First-principles data

Crystal	Space group	Case	lab value	Method	Remark	Result
RbBeAs	C2/m, #12	-	-	HSE06	without LO-TO splitting	highest Γ-point phonon frequency 643 cm^-1
NiBe2	Fddd	-	-	PBE	-	density ρ 4.91 g/cc; energy relative to the most stable decomposition products 20 meV atom⁻¹; atomisation energy per atom 4.41 eV per atom; DOS(E_F) 0.27 per eV per atom
B3 beryllium selenide	-	pressure: 12 GPa	-	LDA	-	Poisson's ratio from the Hill-averaged bulk and shear moduli 0.286; polycrystalline P-wave velocity 6.546 km s⁻¹; polycrystalline shear wave velocity 3.581 km s⁻¹; Debye characteristic temperature from elastic data 485.1 K
U₅SiAs₃	P6₃/mcm, #193	-	-	the learned potential PET-OMATPES, at its own relaxed structure and not DFT's	-	equilibrium volume predicted by a machine-learned interatomic potential 22.44 A^3/atom; MLIP formation energy (MLIP-relaxed structures) -0.732 eV per atom; energy relative to competing phases from a machine-learning potential at its own optimized geometries 155 meV atom⁻¹
lithium monoarsenide (LiAs)	P2₁2₁2₁, #19	-	LiAs (P21/c): volume = 18.01 Å³/atom (diffraction)	r²SCAN	-	V/N 18.6 A^3/atom
Ag3Pb2Mg2F11	P-1	-	-	r2SCAN, of the electrons alone, at long wavelengths	-	refractive index (RI) 1.786; optical anisotropy Δn 0.044
tetragonal zirconium(IV) fluoride	-	-	volume = 12.04 Å³/atom (293 K, diffraction)	r²SCAN	-	V/N 12.1 A^3/atom
NaBiSe₂	R3̄m, #166	carriers: holes	-	PBEsol, with HSE06's band energies	-	acoustic-phonon contribution to the hole resistivity, to the nearest 5% 5 %; valence-band DOS mass m*_DOS based on HSE06 band energies 5.46 m₀
La2GaAl2Sn	Imm2	-	-	PBEsol with the coupling to phonons	-	Sommerfeld coefficient 7.19 mJ/(mol K²)
Ba₂ZnF₆	I4/mmm, #139	-	-	r2SCAN+rVV10	-	density ρ 5.67 g/cc; energy relative to the most stable decomposition products -6 meV atom⁻¹; atomisation energy per atom 4.99 eV per atom
TiW₂	P3̄m1, #164	-	-	r²SCAN	-	phonon contribution to the basal-plane electrical resistivity at room temperature 15.26 uOhm cm; phonon-limited resistivity along the c axis at room temperature 16.24 uOhm cm; EPC constant λ 0.447; electron MFP at room temperature 5.519 nm
RbNaO	P4/nmm	-	-	PBEsol, fully quasi-harmonic	-	PBEsol orientation-averaged coefficient of linear thermal expansion α at room temperature in the full quasiharmonic approximation 53.2 ppm/°C
Sc₂SnF₈	Cmc2₁, #36	-	-	HSE06	-	calculated smallest direct gap 4.31 eV
BaSrBiTaO6	P21	-	-	HSE06	-	calculated smallest direct gap 5.00 eV; calculated band gap including spin-orbit coupling 4.55 eV; density ρ 7.29 g/cc; energy relative to the most stable decomposition products 63 meV atom⁻¹
NbWTe₄	Cm, #8	two-dimensional structure, number of layers: 1	-	PBE+D3(BJ)	-	cleavage energy E_cl 0.69 J/m^2
ordered PdNiSi₀.₅Ge₁.₅	Pm, #6	arsenic-for-silicon substitution, sublattice concentration 1/4	-	PBEsol	-	substitution energy E_sub 0.54 eV